DFT results

Calculations on hexagonal AlB₂(101̄1) deposited on pyrite CuS₂(100) with r2SCAN+rVV10 yield a work of separation per unit area of 1.83 J/m², a minimum interfacial distance of 1.86 Å and a CPD of -0.796 eV.
With DFT (r2SCAN), we obtain for CaGaIrO₆ (space group P3̄1c, trigonal) an abs(m_spin) on Ir (SOC) of 0.57 μB.
Calculations on the point defect P_Si in langasite-type Ca₃Al₃NbSi₂O₁₄ with r2SCAN with HSE06 band edges yield a spectral width of the emission at T = 300 K (h⁺ capture, initial q = 0) of 0.75 eV.
With an estimate of Ce³⁺'s light (PBEsol ΔSCF and a learned potential's force constants), we obtain for rhombohedral YOF an estimated Ce³⁺ Stokes shift of 0.12 eV and an estimated PL linewidth of each Ce(III) doublet component at T = 300 K of 147 meV.
Calculations on Sc6Zn2ON (space group Fm-3m) with DFT (r2SCAN) yield a bulk modulus K of 111 GPa.
Calculations on UBrCl4 (space group P-1) with r2SCAN+rVV10 yield a closest U–Cl contact distance of 2.47 Å and a closest U–Br contact distance of 2.61 Å.
With r2SCAN+rVV10, we obtain for C₁₄H₁₁NO₃ (space group P2₁, monoclinic) a shear modulus of 4.3 GPa, a Young's modulus of elasticity of 11.1 GPa, a transverse contraction ratio of 0.30, a mass per unit volume of 1.39 g/cm^3, a hydrostatic bulk modulus of 9.0 GPa and an elastic anisotropy (universal index) of 2.1.
With r2SCAN+rVV10 with HSE06 band edges, we obtain for the rhombohedral GeSb₂Te₄(0001)/tetragonal SrS₂(100) heterojunction a valence band step from SrS₂ to GeSb₂Te₄ of 0.414 eV and a conduction band step from SrS₂ to GeSb₂Te₄ of -1.73 eV.
With DFT (r2SCAN), we obtain for HfPt2 (space group Cmcm) an elastic modulus c11 of 318 GPa, an elastic modulus c12 of 197 GPa, an elastic modulus c13 of 154 GPa, an elastic modulus c22 of 244 GPa, an elastic modulus c23 of 162 GPa and an elastic modulus c33 of 378 GPa.
With DFT (r2SCAN), we obtain for BiSi₄N₇ (space group F4̄3m, cubic) a mass per unit volume of 4.86 g/cm^3, a cohesion energy of 5.04 eV per atom and a DOS at the Fermi level of 0.188 per eV per atom.
Calculations on Zr₅Pb₃Sn (space group P6₃/mcm, hexagonal) with DFT (r2SCAN) yield an imaginary part of the interband dielectric function at 3 eV of 18 and an imaginary part of the interband dielectric function at 5 eV of 13.
Calculations on Pm-3m SrTiO3(100) on Pnma Sb2Se3(100) with r2SCAN+rVV10 with HSE06 band edges yield a valence band step from Sb₂Se₃ to SrTiO₃ of -1.41 eV and a conduction band step from Sb₂Se₃ to SrTiO₃ of 0.581 eV.